Reported measurements

- CeRh3C (cubic perovskite, Pm-3m, 5 atoms per cell, powder XRD): unit cell volume (measured) 71.27 Å³
- Cs3Sc2Cl9 (Cs3Tl2Cl9 type, R-3c, hexagonal axes, 84 atoms per cell): unit cell volume (measured) 2533 Å³
- CoAsS (cobaltite, cubic (NiSbS type), P213, Z = 4): unit cell volume (measured) 175.6 Å³
- CeAsO4 (P21/c, 24 atoms per cell, 293 K, diffraction): unit cell volume (measured) 327.3 Å³
- PbTe (Fm-3m, Z = 4, 300 K): unit cell volume (measured) 268.8 Å³
- LiH2C2O3 (Cc, Z = 8, 120 K, diffraction): unit cell volume (measured) 593.5 Å³
- TaCo2 (C36, P63/mmc, 24 atoms per cell): unit cell volume (measured) 298.8 Å³
- C3H3O4N5 (P-1, Z = 4, 153 K, diffraction): unit cell volume (measured) 611.8 Å³
- Mg(BeP)2 (P-3m1, Z = 1, Guinier X-ray powder diffraction): unit cell volume (measured) 71.79 Å³
- SnSe (orthorhombic, Pnma, 8 atoms per cell, Pnma setting, powder X-ray diffraction): unit cell volume (measured) 207.5 Å³
- ScRe2 (MgZn2 type, P63/mmc, 12 atoms per cell): unit cell volume (measured) 206.6 Å³
- HoMn2 (C15, Fd-3m, 24 atoms per cell, X-ray diffraction): unit cell volume (measured) 429.2 Å³
- LiCl (fcc, Fm-3m, Z = 4, 0 K, extrapolated from room temperature to static limit, zero-point motion removed): unit cell volume (measured) 129.6 Å³
- Er2CoGa8 (tetragonal Ho2CoGa8-type, P4/mmm, 11 atoms per cell, 0.3 K, neutron powder diffraction): unit cell volume (measured) 193.2 Å³
- Sc(FeGe)6 (P6/mmm, Z = 1, powder X-ray diffraction): unit cell volume (measured) 180.6 Å³
- BN (hexagonal, P63/mmc, Z = 2, 298 K): unit cell volume (measured) 36.05 Å³
- SrSeO3 (P21/m, 10 atoms per cell, 295 K, diffraction): unit cell volume (measured) 152.9 Å³
- UIr2 (Fd-3m, 24 atoms per cell, diffraction): unit cell volume (measured) 423.4 Å³
- Al21Pt8 (I41/a, Z = 4, powder X-ray diffraction): unit cell volume (measured) 1794 Å³
- YTaO4 (P2/c, 12 atoms per cell, diffraction): unit cell volume (measured) 146.7 Å³
- CsCdF3 (cubic perovskite, Pm-3m, Z = 1): unit cell volume (measured) 89.02 Å³
- Na (Im-3m, 2 atoms per cell, 90 K): unit cell volume (measured) 76.23 Å³
- ScGa6Fe6 (Immm, 26 atoms per cell, diffraction): unit cell volume (measured) 363.7 Å³
- Cs3Sc2Cl9 (R-3c, hexagonal axes, Z = 6, diffraction): unit cell volume (measured) 2536 Å³
- H8C5S2N2O5F6 (P212121, Z = 4, 100 K, diffraction): unit cell volume (measured) 1279 Å³
- Ga2Tb3 (Ga2Gd3 type, I4/mcm, 80 atoms per cell): unit cell volume (measured) 2001 Å³
- Pd2MnSn (L21, Fm-3m, 16 atoms per cell, 298 K): unit cell volume (measured) 259.7 Å³
- C9H6N2O2S (P-1, 40 atoms per cell, 293 K, diffraction): unit cell volume (measured) 448.7 Å³
- Ni2MgIn (Cu2MnAl type, Fm-3m, 16 atoms per cell): unit cell volume (measured) 234.5 Å³
- Ag2Te (β, cubic, Fm-3m, Z = 4): unit cell volume (measured) 284.9 Å³
- C6H9O4N15 (P-1, Z = 2, 102 K, diffraction): unit cell volume (measured) 647.9 Å³
- Mg2Dy (MgZn2 type, P63/mmc, 12 atoms per cell): unit cell volume (measured) 308.2 Å³